1. barium sulfide BaS₃ (space group P2₁2₁2): HSE06 ε_∞ 5.05, refractive index 2.25, refractive index anisotropy (Δn) 0.390, reflectivity below the band gap 0.148, electronic polarizability 14.5 Å³ per formula unit
2. (C₄H₁₀N₂)(C₆H₆O₂) (space group P-1): r2SCAN and r2SCAN+rVV10 ε_∞ 2.76, ionic dielectric constant 0.79, refractive index 1.66, refractive index anisotropy (Δn) 0.227, reflectivity below the band gap 0.062, electronic polarizability 20.8 Å³ per formula unit
3. CFMgO₃Rb (space group P-62m): r2SCAN ε_∞ 2.34, ionic dielectric constant 4.11, refractive index 1.53, refractive index anisotropy (Δn) 0.120, reflectivity below the band gap 0.044, electronic polarizability 6.79 Å³ per formula unit
4. As2Se5 (space group Fdd2): HSE06 ε_∞ 5.98, refractive index 2.45, refractive index anisotropy (Δn) 0.211, reflectivity below the band gap 0.176, electronic polarizability 31.9 Å³ per formula unit; vs experiment: As2Se5 (amorphous, glass): refractive index = 2.653 (at 5000 nm)
5. cesium cobalt iodide Cs₂CoI₄ (space group Pnma): r2SCAN+U+rVV10 and HSE06 ε_∞ 3.31, ionic dielectric constant 4.36, refractive index 1.82, refractive index anisotropy (Δn) 0.028, reflectivity below the band gap 0.085, electronic polarizability 32.7 Å³ per formula unit
6. C₂FGaMgN₄ (space group P-1): r2SCANh ε_∞ 3.17, lowest zone-center optical phonon frequency 130 cm^-1, maximum zone-center phonon frequency with LO-TO splitting 2322 cm^-1
7. La₃N₅S₂Ta₂ (space group I4/mmm): HSE06 ε_∞ 9.00, refractive index 3.00, refractive index anisotropy (Δn) 0.298, reflectivity below the band gap 0.250, electronic polarizability 33.8 Å³ per formula unit
8. double perovskite Ba₂InO₆Sb: HSE06 ε_∞ 4.04, refractive index 2.01, refractive index anisotropy (Δn) 0.000, reflectivity below the band gap 0.113, electronic polarizability 17.1 Å³ per formula unit
9. ullmannite-type IrSbSe (space group P213): r2SCAN ε_∞ 15.9, ionic dielectric constant 4.51, refractive index 3.99, refractive index anisotropy (Δn) 0.000, reflectivity below the band gap 0.359, electronic polarizability 12.0 Å³ per formula unit
10. magnesium iron fluoride MgFe₂F₆ (space group Pnnm): r2SCAN+U and HSE06 (remark: has imaginary modes) ε_∞ 2.17, refractive index 1.47, refractive index anisotropy (Δn) 0.030, reflectivity below the band gap 0.037, electronic polarizability 7.52 Å³ per formula unit, highest polar longitudinal optical phonon frequency 563 cm^-1
11. cesium thulium cobalt sulfide CsTmCoS₃ (space group Cmcm): r2SCAN+rVV10 and HSE06 ε_∞ 4.79, ionic dielectric constant 5.91, refractive index 2.19, refractive index anisotropy (Δn) 0.342, reflectivity below the band gap 0.139, electronic polarizability 20.5 Å³ per formula unit
12. magnesium zinc vanadium oxide Mg₆ZnVO₈ (space group P4/mmm): r2SCAN+U and HSE06 ε_∞ 3.41, ionic dielectric constant 7.47, refractive index 1.85, refractive index anisotropy (Δn) 0.013, reflectivity below the band gap 0.088, electronic polarizability 16.1 Å³ per formula unit
13. thallium palladium chloride Tl₂PdCl₄ (space group P4/mmm): HSE06 ε_∞ 3.66, refractive index 1.91, refractive index anisotropy (Δn) 0.080, reflectivity below the band gap 0.098, electronic polarizability 23.3 Å³ per formula unit
14. HfNbO₁₂P₃ (space group R3c): HSE06 ε_∞ 2.92, refractive index 1.71, refractive index anisotropy (Δn) 0.029, reflectivity below the band gap 0.068, electronic polarizability 23.3 Å³ per formula unit
15. B₂H₁₁LiN₂ (space group P2₁/c): r2SCAN and r2SCAN+rVV10 ε_∞ 2.50, ionic dielectric constant 1.93, refractive index 1.58, refractive index anisotropy (Δn) 0.024, reflectivity below the band gap 0.051, electronic polarizability 9.56 Å³ per formula unit
16. potassium scandium vanadium oxide K₃ScV₂O₈ (space group P-3m1): r2SCAN ε_∞ 3.36, ionic dielectric constant 9.14, refractive index 1.83, refractive index anisotropy (Δn) 0.029, reflectivity below the band gap 0.086, electronic polarizability 22.4 Å³ per formula unit
17. Zr(SeO3)2 (space group P-3m1): HSE06 ε_∞ 3.45, refractive index 1.86, refractive index anisotropy (Δn) 0.250, reflectivity below the band gap 0.090, electronic polarizability 15.0 Å³ per formula unit
18. BaCuFTe (space group P4/nmm): HSE06 ε_∞ 5.67, refractive index 2.38, refractive index anisotropy (Δn) 0.406, reflectivity below the band gap 0.167, electronic polarizability 13.4 Å³ per formula unit
19. BaN₆ (space group P2₁/m): HSEsol ε_∞ 2.95
20. GeS₃Si (space group P2₁/c): HSE06 ε_∞ 5.62, refractive index 2.37, refractive index anisotropy (Δn) 0.321, reflectivity below the band gap 0.165, electronic polarizability 16.8 Å³ per formula unit
21. Ba₂NiO₈P₂ (space group P2₁/c): r2SCAN+U and HSE06 ε_∞ 2.84, refractive index 1.68, refractive index anisotropy (Δn) 0.022, reflectivity below the band gap 0.065, electronic polarizability 17.2 Å³ per formula unit, highest polar longitudinal optical phonon frequency 1169 cm^-1
22. fergusonite LuO₄Ta (space group C2/c): HSE06 ε_∞ 4.16, refractive index 2.04, refractive index anisotropy (Δn) 0.112, reflectivity below the band gap 0.117, electronic polarizability 8.70 Å³ per formula unit; vs experiment: LuO4Ta (M'-type fergusonite, P2/a, P2/c): electronic permittivity = 4.18 (ceramic, 300 K, infrared reflectivity fit)
23. As₂GeSe₄ (space group R-3m): r2SCAN and r2SCAN+rVV10 (remark: has imaginary modes) ε_∞ 32.6, refractive index 5.71, refractive index anisotropy (Δn) 1.799, reflectivity below the band gap 0.493, electronic polarizability 34.6 Å³ per formula unit, highest polar longitudinal optical phonon frequency 236 cm^-1
24. SrCa2N2 (space group P-3m1): HSE06 ε_∞ 5.16, refractive index 2.27, refractive index anisotropy (Δn) 0.069, reflectivity below the band gap 0.151, electronic polarizability 12.8 Å³ per formula unit